Computed values

At the r2SCAN level, ZrHg3 [Pm-3m] shows a V/N of 21.4 A^3/atom. Experiment gives it a volume of 20.79 Å³/atom (diffraction).
At the r2SCAN+rVV10 level, AuSbTe [P212121] shows a V/N of 28.3 A^3/atom.
At the PBEsol level, Mg2Cd2Hg2TeS5 [C2] (+3% uniaxial strain along [010]) shows a V/N of 25.8 A^3/atom.
At the r2SCAN+U level, BaSrNiF6 [P-31c] shows a V/N of 17.7 A^3/atom.
According to r2SCAN+rVV10, EuTc2O8 [P-3m1] has a V/N of 15.6 A^3/atom.
According to r2SCAN+rVV10, LiAgSrCl4 [Imma] has a V/N of 24.9 A^3/atom.
According to HSE06, BaCo4O8 [R-3m] has a V/N of 13.0 A^3/atom.
According to r2SCAN+rVV10, ordered Rb0.6Li0.4I [Imm2] has a V/N of 37.4 A^3/atom.
At the r2SCAN-L level, ordered Ga0.875Al0.125 [Fm-3m] shows a V/N of 18.0 A^3/atom.
At the PBEsol level, CaLaIr4P4 [P4/mmm] shows a V/N of 16.5 A^3/atom.
According to EAM (force field), W3Mo4 [Fmm2] (at 2 GPa) has a V/N of 15.7 A^3/atom.
At the SevenNet-l3i5 (machine-learned potential) level, HgCu3S3Te [R3m] shows a V/N of 20.9 A^3/atom.
According to r2SCAN+rVV10, Cs3Al2As3 [P21/m] has a V/N of 31.3 A^3/atom.
At the r2SCAN+U+rVV10 level, TiRuCl6 [P31m] shows a V/N of 23.2 A^3/atom.
At the HSE06 level, Cs2LiNF6 [Fm-3m] (at 3 GPa) shows a V/N of 14.3 A^3/atom.
According to CHGNet 0.3.0 (machine-learned potential), marcasite-type cobalt dinitride has a V/N of 7.8 A^3/atom.
According to r2SCAN, Cr5Ir [P4/mmm] (remark: doubtful) has a V/N of 13.2 A^3/atom.
According to r2SCAN, EuMoO4Br [P-1] has a V/N of 18.6 A^3/atom.
According to r2SCAN+U+rVV10, LiCo2Cl6 [C2/c] has a V/N of 22.7 A^3/atom.
According to vdW-DF3-opt1, Ti6GaO [R-3] has a V/N of 14.7 A^3/atom.
According to PBEsol, TiNi4Ge5 [P4/mmm] has a V/N of 13.1 A^3/atom.
At the r2SCAN level, La8P2Te4SeS [C2/m] shows a V/N of 30.7 A^3/atom.
At the PBEsol level, Zr3ScAg4 [I4mm] shows a V/N of 19.3 A^3/atom.
According to Stillinger-Weber (force field), Hg3Se2Te [P3m1] has a V/N of 29.9 A^3/atom.